CdHgS2 (P3m1) by PBEsol -> Hill shear modulus 16.40 GPa, aggregate Young's modulus Y (VRH) 45.14 GPa, elastic modulus C11 84.59 GPa, elastic modulus C12 53.18 GPa, elastic modulus C13 44.82 GPa
tetragonal ZrH2 by PET-OMAD-S (machine-learned potential) -> Hill shear modulus 22.69 GPa, aggregate Young's modulus Y (VRH) 64.27 GPa, elastic modulus C11 183.9 GPa, elastic modulus C12 108.3 GPa, elastic modulus C13 112.1 GPa, elastic modulus C33 135.3 GPa
B1 RbBr, at 1.5 GPa by PET-OMAD-S (machine-learned potential) -> Hill shear modulus 7.71 GPa, aggregate Young's modulus Y (VRH) 20.59 GPa, elastic modulus C11 51.31 GPa, elastic modulus C12 5.56 GPa, elastic modulus C44 2.94 GPa, Poisson's ratio (Hill) 0.335; vs experiment: RbBr (Fm-3m) at ambient pressure: C11 38.63 GPa (4.2 K); RbBr (NaCl structure, Fm-3m) at ambient pressure: shear modulus 6.46 GPa (polycrystal, 298 K, Voigt-Reuss-Hill average of single-crystal constants, from single-crystal elastic constants), Young's modulus 16.71 GPa (polycrystal, 298 K, Voigt-Reuss-Hill average of single-crystal constants, from single-crystal elastic constants); RbBr (NaCl type, Fm-3m) at ambient pressure: C12 4.672 GPa (single crystal, 298 K, adiabatic), C44 3.8 GPa (single crystal, 298 K); RbBr (rock salt, Fm-3m) at ambient pressure: Poisson's ratio 0.301 (single crystal, 300 K, Hill average of measured single-crystal constants, ultrasonic pulse)
zinc-blende AlP (F-43m), -2% biaxial strain in the (001) plane by PBEsol -> Hill shear modulus 45.47 GPa, aggregate Young's modulus Y (VRH) 117.5 GPa, strain energy 6.752 meV atom⁻¹, mean in-plane stress (negative in compression) -2.694 GPa, Poisson's ratio (Hill) 0.292
ordered In0.75Ga0.25Sb (P-43m) by PET-OMAD-S (machine-learned potential) -> Hill shear modulus 21.17 GPa, aggregate Young's modulus Y (VRH) 54.45 GPa, frequency of the highest optical mode at Γ in the computed cell 190.8 1/cm, ΔH_mix relative to GaSb (F-43m) and InSb (F-43m) 9.703 meV atom⁻¹, Poisson's ratio (Hill) 0.286, Vickers hardness H_V from an empirical formula 3.197 GPa
KF (Fm-3m) by PBEsol -> Hill shear modulus 18.28 GPa, aggregate Young's modulus Y (VRH) 46.46 GPa, elastic modulus C11 71.57 GPa, elastic modulus C12 14.92 GPa, elastic modulus C44 13.53 GPa, frequency of the highest optical mode at Γ in the computed cell 202.6 1/cm; vs experiment: shear modulus 16.88 GPa (rock salt, 298 K, Hill average of single-crystal constants, ultrasonic pulse), Young's modulus 41 GPa, C11 65.6 GPa (single crystal, 300 K), C12 15.2 GPa (cubic, single crystal, 295 K), C44 12.5 GPa (cubic, single crystal, 298 K)
KMnSb (P4/nmm) by r2SCAN -> Hill shear modulus 16.19 GPa, aggregate Young's modulus Y (VRH) 40.56 GPa, largest atomic spin magnetic moment 4.219 μ_B, Poisson's ratio (Hill) 0.253, polycrystalline longitudinal sound velocity 3.484 km s⁻¹; vs experiment: ordered moment 4 μB (for Mn, 11 K, neutron powder diffraction)
ordered ZnTe0.75Se0.25 (P-43m) by PET-OMAD-S (machine-learned potential) -> Hill shear modulus 23.82 GPa, aggregate Young's modulus Y (VRH) 61.90 GPa, frequency of the highest optical mode at Γ in the computed cell 190.6 1/cm, ΔH_mix relative to ZnSe (F-43m) and ZnTe (F-43m) 15.88 meV atom⁻¹, Poisson's ratio (Hill) 0.300, polycrystalline longitudinal sound velocity 3.838 km s⁻¹
Sn2PtPd (P-3m1) by PET-OMat-S (machine-learned potential) -> Hill shear modulus 32.85 GPa, aggregate Young's modulus Y (VRH) 89.48 GPa, elastic modulus C11 132.3 GPa, elastic modulus C12 98.28 GPa, elastic modulus C13 79.39 GPa, elastic modulus C33 202.7 GPa
RbAuTe (P63/mmc) by PET-OMAD-S (machine-learned potential) -> Hill shear modulus 15.85 GPa, aggregate Young's modulus Y (VRH) 40.53 GPa, elastic modulus C11 84.29 GPa, elastic modulus C12 42.44 GPa, elastic modulus C13 11.83 GPa, elastic modulus C33 28.41 GPa
zinc-blende CdTe (F-43m), at 1.5 GPa by PBEsol -> Hill shear modulus 13.42 GPa, aggregate Young's modulus Y (VRH) 36.86 GPa, elastic modulus C11 58.92 GPa, elastic modulus C12 43.16 GPa, elastic modulus C44 19.18 GPa; vs experiment: CdTe (F-43m): Young's modulus 38.1 GPa (literature aggregate value); CdTe (F-43m) at ambient pressure: shear modulus 14 GPa (polycrystal, 298 K), C11 53.8 GPa (293 K), C12 36.5 GPa (single crystal, 293 K, ultrasonic); CdTe (cubic, F-43m) at ambient pressure: C44 20.4 GPa
zinc-blende GaAs (F-43m) by PBEsol -> Hill shear modulus 42.95 GPa, aggregate Young's modulus Y (VRH) 106.9 GPa, elastic modulus C11 109.7 GPa, elastic modulus C12 49.84 GPa, elastic modulus C44 54.72 GPa; vs experiment: shear modulus 46.6 GPa, Young's modulus 123 GPa, C11 118.8 GPa (single crystal, 293 K, ultrasonic), C12 53.8 GPa (zincblende, 300 K, recommended value), C44 59.5 GPa (298 K)
PtS (P42/mmc), at 10 GPa by PBEsol -> Hill shear modulus 25.71 GPa, aggregate Young's modulus Y (VRH) 73.85 GPa, elastic modulus C11 252.4 GPa, elastic modulus C12 101.0 GPa, elastic modulus C13 196.0 GPa
WHfSi4 (P2/c) by MACE-MPA-0 (machine-learned potential) -> Hill shear modulus 106.8 GPa, aggregate Young's modulus Y (VRH) 271.7 GPa
LT-PtTiGe, at 3 GPa by PET-OMAD-S (machine-learned potential) -> Hill shear modulus 60.40 GPa, aggregate Young's modulus Y (VRH) 162.2 GPa, elastic modulus C11 224.1 GPa, elastic modulus C12 145.2 GPa, elastic modulus C44 80.38 GPa, Poisson's ratio (Hill) 0.342
Al3BN2P2 (P-4m2), uniaxial [001] strain of +0.8% by PBEsol -> Hill shear modulus 93.08 GPa, aggregate Young's modulus Y (VRH) 231.5 GPa, elastic modulus C11 302.0 GPa, elastic modulus C12 42.38 GPa, elastic modulus C13 112.2 GPa
ordered Si0.5Ge0.5 (P-6m2) by PBEsol -> Hill shear modulus 55.90 GPa, aggregate Young's modulus Y (VRH) 136.4 GPa, elastic modulus C11 166.5 GPa, elastic modulus C12 45.53 GPa, elastic modulus C13 29.44 GPa
B3N2P (I-4m2) by GFN1-xTB (tight binding) -> Hill shear modulus 231.2 GPa, aggregate Young's modulus Y (VRH) 542.7 GPa, elastic modulus C11 621.3 GPa, elastic modulus C12 54.89 GPa, elastic modulus C13 151.3 GPa
NbCrCN (P4/mmm) by MACE-MPA-0 (machine-learned potential) (remark: not the ground state) -> Hill shear modulus 107.6 GPa, aggregate Young's modulus Y (VRH) 275.6 GPa, elastic modulus C11 336.2 GPa, elastic modulus C12 166.5 GPa, elastic modulus C13 106.0 GPa, elastic modulus C33 460.4 GPa
K2Te (Fm-3m), -2% (001) biaxial strain by PBEsol -> Hill shear modulus 6.98 GPa, aggregate Young's modulus Y (VRH) 18.30 GPa, strain energy 3.358 meV atom⁻¹, mean in-plane stress (negative in compression) -0.540 GPa, Poisson's ratio (Hill) 0.310
half-Heusler NiYSb by PBEsol -> Hill shear modulus 61.91 GPa, aggregate Young's modulus Y (VRH) 154.2 GPa, elastic modulus C11 207.4 GPa, elastic modulus C12 47.79 GPa, elastic modulus C44 52.20 GPa
HgMg3S3Te (Cm) by SevenNet-l3i5 (machine-learned potential) -> Hill shear modulus 15.99 GPa, aggregate Young's modulus Y (VRH) 42.96 GPa
Ru4YLaSi4 (Cmmm) by PET-OMAD-S (machine-learned potential) -> Hill shear modulus 69.70 GPa, aggregate Young's modulus Y (VRH) 179.0 GPa, frequency of the highest optical mode at Γ in the computed cell 388.5 1/cm, ΔH_mix relative to LaRu2Si2 (I4/mmm) and YRu2Si2 (I4/mmm) 5.693 meV atom⁻¹, Poisson's ratio (Hill) 0.284, polycrystalline longitudinal sound velocity 5.598 km s⁻¹
Tl2MgY3 (P-3m1) by PET-OMAD-S (machine-learned potential) -> Hill shear modulus 25.88 GPa, aggregate Young's modulus Y (VRH) 67.18 GPa, frequency of the highest optical mode at Γ in the computed cell 234.1 1/cm, ΔH_mix relative to YTl (Pm-3m) and YMg (Pm-3m) -60.91 meV atom⁻¹, Poisson's ratio (Hill) 0.298, polycrystalline longitudinal sound velocity 3.472 km s⁻¹